- orthorhombic Sc4CS2 in Cmmm, no. 65: DFT-r2SCAN permittivity at 633 nm (ε1) 2.0, permittivity at 633 nm (ε2) 7.2
- monoclinic W2Ru3Ir3 in Pm, no. 6: DFT-r2SCAN elastic constant (C46) -0.3 GPa
- hexagonal MgInCl3(11-20) surface in P6_3/mmc, no. 194: r2SCAN+rVV10 surface energy 0.17 J/m²
- tetragonal SrLa2 in I4/mmm, no. 139: DFT (LDA) formation energy 0.07 eV per atom
- CrSnS2 in C2/m: DFT-r2SCAN electrons per atom (filled shells, Cr 3d) 4.7, band centre from the Fermi level (filled shells, Cr 3d) -2.24 eV, electrons per atom (filled shells, Sn 5s) 1.7, band centre from the Fermi level (filled shells, Sn 5s) -6.44 eV, electrons per atom (filled shells, Sn 5p) 2.0, electrons per atom (filled shells, S 3p) 4.7
- triclinic C20H12Cd3N2O12 in P-1, no. 2: r2SCAN+rVV10 shear modulus 15.9 GPa, Young's modulus 41.9 GPa, Poisson ratio 0.32, density 2.84 g/cm³, hydrostatic bulk modulus 28.1 GPa, universal anisotropy index 8.0
- NiPdSi in P4/nmm: SevenNet-0 (machine-learned potential) lowest optical phonon at the zone centre (negative if imaginary) 97.93 cm⁻¹
- cubic Th3HgC in Pm-3m, no. 221: DFT-r2SCAN states at the Fermi level per eV per atom of its element (Th 6d) 0.72, states at the Fermi level per eV per atom of its element (Th 5f) 0.26, states at the Fermi level per eV per atom of its element (Hg 5d) 0.034, states at the Fermi level per eV per atom of its element (C 2p) 0.079
- Ni(H2PO2)2·6H2O in C2/c: r2SCAN+rVV10 volume 8.6 Å³ per atom [measured: volume 9.18 Å³/atom (293 K, diffraction)]
- triclinic C13H6F4I2N2S in P-1, no. 2: r2SCAN+rVV10 theoretical least direct gap 2.56 eV, theoretical band gap with spin-orbit coupling 2.55 eV
- orthorhombic TiRhAs in Pnma, no. 62: DFT-r2SCAN bulk modulus 194 GPa
- tetragonal Y2ScGe2 in P4/mbm, no. 127: DFT-r2SCAN reflectance (450 nm) 45 %, reflectance (550 nm) 45 %, reflectance (633 nm) 45 %, reflectance (650 nm) 44 %